{"formula": "Ca2RhHfO6", "sg": "P21/c", "xc": "DFT (r2SCAN)", "distance between the nearest rhodium and oxygen atoms [Å]": 1.98, "distance between the nearest hafnium and oxygen atoms [Å]": 2.05, "distance between the nearest calcium and oxygen atoms [Å]": 2.35}
{"formula": "Au2Se4O11", "sg": "No. 15", "case": "F(O) defect, site 8f at 0.13 0.05 0.75, in equilibrium with the phases into which the crystal would decompose", "xc": "r²SCAN with HSE06 band edges", "remark": "further charges may be stable", "formation energy in the +1 charge state with the Fermi level at the valence band maximum [eV]": -1.30, "formation energy in the -1 charge state with the Fermi level at the valence band maximum [eV]": 3.86}
{"formula": "CaSbAsO6", "sg": "No. 149", "xc": "DD-RSH-CAM", "calculated energy band gap [eV]": 6.87}
{"formula": "Au2HgGeS4", "sg": "Pmn21", "xc": "CAM-B3LYP", "calculated lowest direct bandgap [eV]": 4.535}
{"formula": "half-Heusler CdLiSb", "xc": "r²SCAN+rVV10 shifted to the HSE06 gap", "static refractive index n(0)": 3.42, "electronic part of the relative permittivity (ε_el)": 11.7, "n at 589 nm": 4.26, "photon energy at which the direct absorption coefficient reaches 1 μm⁻¹ [eV]": 1.11, "calculated absorption threshold measured from the band-gap energy [eV]": 0.06, "photon energy at which the direct absorption coefficient reaches 10 μm⁻¹ [eV]": 1.94}
{"formula": "Li4UO5", "sg": "I4/m", "case": "Mg on Li's site, in the growth that favours it most", "xc": "r²SCAN with HSE06 band edges", "formation energy in the +1 charge state with the Fermi level at the valence band maximum [eV]": -2.48, "formation energy in the 0 charge state with the Fermi level at the valence band maximum [eV]": 0.38}
{"formula": "InAuHf", "sg": "No. 139", "xc": "DFT (r2SCAN)", "unscreened free-carrier plasma energy ħω_p [eV]": 4.59, "minimum Drude plasma frequency over polarization directions [eV]": 2.89, "first (lowest) plasmon energy [eV]": 12.61, "solar absorptance of an opaque sample [%]": 43, "T_vis of a 10 nm film [%]": 12, "spectral extent of optical hyperbolicity [eV]": 0.00}
{"formula": "IrCu5Zn6", "sg": "Cmmm", "xc": "DFT (r2SCAN)", "distance between the nearest copper and zinc atoms [Å]": 2.56, "distance between the nearest iridium and zinc atoms [Å]": 2.61}
{"formula": "tolbachite (CuCl2)", "sg": "C2/m", "xc": "hybrid DFT (HSE06)", "electronic part of the relative permittivity (ε_el)": 3.73, "RI": 1.93, "birefringence δ": 0.507, "normal-incidence reflectance below the band gap": 0.101, "α_e [Å³ per formula unit]": 7.24}
{"formula": "alpha-As2Se3", "case": "Ni(i) defect", "xc": "r²SCAN+rVV10 with HSE06 band edges", "remark": "further charges may be stable", "E_ZPL (electron capture, initial charge +1) [eV]": 1.27, "lattice relaxation energy for electron capture by the +1 charge state [eV]": 0.88}
{"formula": "α-LaS2", "sg": "No. 14", "case": "at 600 K", "xc": "DFT (r2SCAN)", "100 × F_cubic/F_harmonic at classical thermal displacements": 25, "four-phonon scattering as a percentage of all scattering of heat-carrying phonons": 10, "percentage of lattice thermal conductivity from wave-like tunnelling": 14}
{"formula": "β-Nb2C", "sg": "No. 162", "xc": "DFT (r2SCAN)", "density of states N(E) averaged over approximately E_F ± 0.2 eV [states/eV per atom]": 0.421, "total energy with respect to the P-3m1 structure [meV per atom]": 10.60}
{"formula": "Hf3CaRb2O8", "sg": "No. 160", "xc": "DFT (r2SCAN)", "avg. Bader vol. (Rb) [Å^3]": 27.6, "avg. Bader vol. (Ca) [Å^3]": 11.5, "avg. Bader vol. (Hf) [Å^3]": 10.4, "avg. Bader vol. (O) [Å^3]": 16.9}
{"formula": "AlIn5O4", "sg": "No. 166", "xc": "DFT (r2SCAN)", "volume per atom [A^3/atom]": 16.4}
{"formula": "ScSe", "sg": "No. 194", "xc": "DFT (r2SCAN)", "volume per atom [A^3/atom]": 20.7, "experimental value": "ScSe (Fm-3m): volume = 20.09 Å³/atom (diffraction)"}
{"formula": "Ba2Si", "sg": "Pnma", "case": "V on Ba's site, site 4c at 0.15 0.25 0.58, in the growth that favours it most", "xc": "r²SCAN with HSE06 band edges", "defect formation energy with E_F halfway between the VBM and CBM [eV]": 2.29}
{"formula": "ThK3Cl7", "sg": "No. 8", "xc": "hybrid DFT (HSE06)", "calculated energy band gap [eV]": 6.00}
{"formula": "ZrTb2S5", "sg": "No. 62", "xc": "r²SCAN shifted to the HSE06 gap", "remark": "4f levels left out", "calculated absorption threshold measured from the band-gap energy [eV]": 0.51, "photon energy at which the direct absorption coefficient reaches 10 μm⁻¹ [eV]": 3.01, "direct optical absorption coefficient α at λ = 589 nm [per μm]": 0.12, "theoretical maximum power conversion efficiency of a 0.5 μm thick solar cell from direct absorption [%]": 11.4}
{"formula": "alpha-FeO2H", "xc": "r²SCAN+U", "hole effective mass along the b axis [m_0]": 0.71, "m*_h,a [m_0]": 2.8, "effective hole mass along the crystallographic c axis [m_0]": 4.1}
{"formula": "β-MgMoO4", "sg": "C2/m", "case": "at 300 K", "xc": "DFT (r2SCAN)", "100 × F_cubic/F_harmonic at classical thermal displacements": 14}
{"formula": "PaVSiO6", "sg": "P312", "xc": "DFT (r2SCAN)", "m_e* [m_0]": 6.60}
{"formula": "CuRu2Y3", "sg": "No. 123", "xc": "DFT (r2SCAN)", "EFG tensor eigenvalue V_zz for Ru [×10²¹ V/m²]": 2.61, "Ru-site field-gradient asymmetry parameter": 0.00, "unsigned quadrupole coupling constant (QCC) of Ru [MHz]": 29.0, "highest-frequency Ru NQR line [MHz]": 8.71, "EFG tensor eigenvalue V_zz for Cu [×10²¹ V/m²]": -2.57, "Cu-site field-gradient asymmetry parameter": 0.00}
{"formula": "CuLa3SiSe7", "sg": "No. 173", "case": "Cu(Si) defect, in the growth that favours it most", "xc": "r²SCAN+rVV10 with HSE06 band edges", "remark": "further charges may be stable", "defect formation energy with E_F halfway between the VBM and CBM [eV]": 0.69}
{"formula": "ZnBeSi2P4", "sg": "No. 82", "xc": "r²SCANh", "electronic part of the relative permittivity (ε_el)": 8.67, "lowest Γ-point optical vibrational wavenumber [cm^-1]": 143, "highest zone-centre vibrational frequency including the LO shift [cm^-1]": 582}
{"formula": "Pt3Sr2GeSi4", "sg": "No. 115", "xc": "DFT (r2SCAN)", "Drude plasma energy ħΩ_p [eV]": 4.74, "root-mean-square Fermi velocity [×10⁵ m/s]": 6.51, "electrical resistivity times electron MFP [×10⁻¹⁶ Ω m²]": 15.4, "min. plasma freq. [eV]": 2.20, "max. plasma freq. [eV]": 5.59, "product of bulk resistivity and mean free path (ρ_0λ) along the optimal axis [×10⁻¹⁶ Ω m²]": 11.4}
{"formula": "VSrO3", "sg": "No. 140", "xc": "r²SCAN+U", "Neel temperature [K]": 123, "magnetic transition temperature (MFA) [K]": 171, "θ_CW [K]": 39, "bandwidth of spin-wave excitations [meV]": 143, "max. magnon speed [km s⁻¹]": 26, "magnon velocity (minimum) [km s⁻¹]": 20}
{"formula": "Cs3PSe2S", "sg": "No. 8", "xc": "DFT (PBEsol)", "volume per atom [A^3/atom]": 35.2}
{"formula": "InCoMg", "sg": "No. 47", "xc": "DFT (r2SCAN)", "average spin moment m_s per Co site including the moments it induces [Bohr magnetons]": 1.06}
{"formula": "Fe2TaTe3", "sg": "P21/m", "xc": "r²SCAN+rVV10", "rigidity modulus [GPa]": 21.6, "Young's modulus (Y) [GPa]": 53.1, "Poisson's ratio σ": 0.23, "density [g cm⁻³]": 7.83, "bulk modulus (K) [GPa]": 28.4, "elastic anisotropy (universal index)": 2.7}
{"formula": "RuAl (110)/TaN-terminated ε-Fe2N-type Ta2N (−12−11) interface", "xc": "r²SCAN+rVV10", "remark": "this method failed its lab check", "W_sep [J/m²]": 4.37, "W_ad (capped at 2γ_metal) [J/m²]": 4.37, "wetting angle [deg]": 52}
{"formula": "La2BaF8", "sg": "No. 12", "xc": "DFT (r2SCAN)", "nearest-neighbour F–F distance [Å]": 2.37, "distance between the nearest lanthanum and fluorine atoms [Å]": 2.39, "distance between the nearest barium and fluorine atoms [Å]": 2.57}
{"formula": "Ir2Mo", "sg": "No. 62", "xc": "DFT (r2SCAN)", "EFG tensor eigenvalue V_zz for Mo [×10²¹ V/m²]": -2.34, "Mo-site field-gradient asymmetry parameter": 0.66, "unsigned quadrupole coupling constant (QCC) of Mo [MHz]": 1.25, "highest-frequency Mo NQR line [MHz]": 0.349}